Computed values

Q: What does DFT-r2SCAN give for CaPd4Sn2 (space group I4/mcm) (remark: metallic, and in good metals electrons carry most of the heat)?
A: The K/μ is 4.80, the speed of sound (longitudinal) is 4.15 km/s, the transverse wave speed cT is 1.68 km/s, the vm is 1.90 km/s, the θD is 210 K and the κL,min is 0.58 W/m-K.

Task: estimate the DFT-r2SCAN result for cubic vanadium platinum antimonide V6PtSb (space group Pm-3).
Answer: volume dependence of the magnetic moment, ∂ln m/∂ln V 7.92 and bulk modulus B 179 GPa

Task: estimate the DFT-r2SCAN result for Zr3CoC (space group Cmcm).
Answer: bulk resistivity times mean free path along the axis where the product is largest 35.8 ×10⁻¹⁶ Ω m²

Task: estimate the r2SCAN+rVV10 result for the tungsten trioxide (001)/CuAu(101) interface.
Answer: interfacial separation 1.80 angstrom

Task: estimate the DFT-PBEsol result for monoclinic RhCs3ClF5 (space group Cm).
Answer: elastic Debye temperature θD 126.4 K

Task: estimate the Boltzmann equation in the hybrid HSE06 result for Y2FeCrO6 (space group P21/c) (temperature: 300).
Answer: average fractional linewidth Γ/ω at T = 300 K from the HSE06 phonon BTE 2.01 % and proportion of lattice thermal conductivity due to interband phonon tunnelling at 300 K (Boltzmann transport, HSE06) 7.95 %

Task: estimate the DFT-r2SCAN result for HfW2 on ZnO(000-1).
Answer: interfacial energy γ -4.37 J/m²

Task: estimate the r2SCAN+U result for trigonal BaFe2P2O8 (space group P3_121).
Answer: nearest-neighbour bond length d(P–O) 1.53 angstrom, nearest-neighbour bond length d(Fe–O) 1.92 angstrom and nearest-neighbour bond length d(Ba–O) 2.74 angstrom

Q: What does r2SCAN+rVV10 shifted to the HSE06 gap give for NbIrS4 (space group Pmn21)?
A: The long-wavelength refractive index is 3.50, the ε∞ is 12.3, the index of refraction at 589 nm is 3.39, the long-wavelength refractive-index anisotropy is 1.000, the birefringence Δn at 589 nm is 0.708 and the absorption threshold for vertical transitions at α = 1 μm⁻¹ is 0.93 eV.

Task: estimate the r2SCAN+rVV10 result for amorphous Sb44Se56 (remark: a learned potential made the glass).
Answer: mass per unit volume 5.270 g/cc, elastic modulus (E) 20.628 GPa, mean coordination number (MCN) 2.567, bond length averaged over all bonds 2.664 angstrom and formation energy per atom -0.166 eV per atom

Task: estimate the r2SCAN+rVV10 shifted to the HSE06 gap result for monoclinic strontium lanthanum indium selenide Sr2LaInSe4 (space group P2/m).
Answer: n(589 nm) nearly ⊥ bc 2.79, refractive index nb at 589 nm 2.89 and refractive index at 589 nm at 5° to the c axis 3.30

Task: estimate the optB88-vdW result for rhombohedral Ge6PbSe8 (space group R-3) (remark: doubtful: it includes the strain energy of another functional's geometry).
Answer: enthalpy of formation -0.2 eV per atom

Q: What does r2SCAN and r2SCAN+rVV10 give for rhombohedral magnesium cadmium telluride MgCd4Te5 (space group R3m)?
A: The maximum polar LO phonon wavenumber is 277 cm⁻¹.

Q: What does r2SCAN shifted to the HSE06 gap give for trigonal PdSb2O6 (space group P-31m)?
A: The absorption threshold for vertical transitions at α = 1 μm⁻¹ is 3.18 eV, the calculated absorption edge offset above Eg is 0.05 eV, the absorption threshold for vertical transitions at α = 10 μm⁻¹ is 3.24 eV, the linear absorption coefficient (direct transitions, 589 nm) is 0.00 per μm and the theoretical maximum power conversion efficiency of a 0.5 μm thick solar cell from direct absorption is 2.9 %.

Task: estimate the DFT-r2SCAN result for tetragonal palladium antimonide Pd8Sb (space group I4/mmm).
Answer: absorption cross section per unit volume of a small sphere in water from 400 to 700 nm 18 μm²/μm³ and absorption cross section per unit volume of a small sphere in water from 700 to 1350 nm 3.8 μm²/μm³

Q: What does DFT-PBEsol give for tetragonal Ru3GeSi2 (space group P4/mmm)?
A: The bulk modulus is 263 GPa.

Task: estimate the PET-OMAD-S+D3(BJ) (machine-learned potential) result for hexagonal tungsten molybdenum sulfide WMoS4 (space group P-6m2) (uniaxially strained by -3% along [11-20], zero transverse strain).
Answer: softest optical mode frequency at q = 0 (negative if unstable) 35.61 cm⁻¹

Q: What does DFT-r2SCAN give for La5Ru2 (space group C2/c)?
A: The average net Bader charge per La atom is 0.81 e and the average net Bader charge per Ru atom is -2.01 e.

Task: estimate the r2SCANh result for orthorhombic GaTb4SbS9 (space group Aea2).
Answer: enthalpy of formation -1.8 eV per atom

Task: estimate the DFT-r2SCAN result for trigonal manganese copper antimonide MnCuSb2 (space group P-3m1).
Answer: plasma frequency 4.69 eV, Fermi-surface rms average of vF 6.56 ×10⁵ m/s, bulk resistivity × electron mean free path 15.5 ×10⁻¹⁶ Ω m², minimum unscreened plasma frequency 4.10 eV, maximum plasma energy ħω_p 4.95 eV and resistivity scaling figure of merit ρλ for the best axis 14.0 ×10⁻¹⁶ Ω m²

Q: What does DFT-r2SCAN give for 4H hexagonal perovskite barium rhodate?
A: The volume dependence of the magnetic moment, ∂ln m/∂ln V is 0.09 and the bulk modulus B is 121 GPa.

Task: estimate the DFT-r2SCAN result for MoMnSi (space group Pnma).
Answer: enthalpy of formation -0.4 eV per atom

Task: estimate the DFT-r2SCAN result for tetragonal hafnium iron nickel silicide HfFeNiSi2 (space group I-4m2) ([001] axis strained uniaxially by -0.8%).
Answer: softest optical mode frequency at q = 0 (negative if unstable) 137.3 cm⁻¹

Q: What does DFT-r2SCAN give for Sc2Nb3Ge4 (space group Pnma)?
A: The single-crystal elastic constant C44 is 99.9 GPa, the single-crystal elastic constant C55 is 85.2 GPa and the single-crystal elastic constant C66 is 73.7 GPa.

Q: What does DFT-r2SCAN give for orthorhombic intermetallic Sc6Co2Pd (space group Immm)?
A: The N_3d(EF) of Sc in states/(eV·Sc atom) is 0.89, the N_3d(EF) of Co in states/(eV·Co atom) is 0.53 and the N_4d(EF) of Pd in states/(eV·Pd atom) is 0.11.

Q: What does r2SCAN + SOC give for holes in CuInSnS4 (space group Imma) (remark: The undoped crystal's own electrons and holes change the coefficient by 10 μV/K or more up to 10¹⁸ per cm³ at 600 K and up to 10¹⁹ at 900 K, and the second set's often at heavier doping and lower temperature too. Those values, of which some even have their sign reversed, hang on the gap, and on giving electrons and holes the same relaxation time. r2SCAN usually makes a gap too narrow. HSE06 gives these bands a gap of 1.32 eV)?
A: The absolute Seebeck coefficient S(T = 300 K) at doping level N = 1e+18 cm⁻³ is 722 μV K⁻¹, the absolute Seebeck coefficient S(T = 300 K) at doping level N = 1e+19 cm⁻³ is 524 μV K⁻¹, the absolute Seebeck coefficient S(T = 300 K) at doping level N = 1e+20 cm⁻³ is 328 μV K⁻¹ and the absolute Seebeck coefficient S(T = 300 K) at doping level N = 1e+21 cm⁻³ is 139 μV K⁻¹.

Task: estimate the DFT-r2SCAN result for orthorhombic Mg2SiO4 (magnesium orthosilicate) (space group Pmma).
Answer: volume per atom 10 Å³ per atom
Experiment gives Mg2SiO4 (Pnma) a volume of 10.37 Å³/atom (diffraction).

Task: estimate the DFT-r2SCAN result for tetragonal Sr2Ra2SiGe (space group P-4m2) (lattice parameters set to Ba2Sr2SiGe values).
Answer: bulk modulus 28 GPa

Task: estimate the DFT-PBEsol result for tetragonal intermetallic PtNi4 (space group I4/m).
Answer: reflectance at 589 nm 69.67 %, index of refraction at 589 nm 2.366, k at 589 nm 4.458, index of refraction at 193 nm 1.357 and k at 193 nm 1.854

Task: estimate the r2SCAN+rVV10 with HSE06 band edges result for the trigonal zirconium ditelluride (0001)/hexagonal boron nitride (0001) contact (remark: this method failed a lab check: a barrier's change between two metals on one substrate).
Answer: Schottky barrier height for electrons 3.62 eV and Schottky barrier height for holes 1.90 eV

Task: estimate the DFT-r2SCAN result for trigonal intermetallic CaAgAu2Zn2 (space group P-3m1).
Answer: silver 4d occupation number per atom 9.9, band center ε_4d − EF of occupied Ag states -4.95 eV, gold 5d occupation number per atom 9.8, band center ε_5d − EF of occupied Au states -4.82 eV, zinc 3d occupation number per atom 10 and band center ε_3d − EF of occupied Zn states -7.58 eV

Q: What does PET-MAD-S 1.6 (machine-learned potential) give for orthorhombic Zn4HgCdS2Te4 (space group C222)?
A: The volume per atom is 27 Å³ per atom.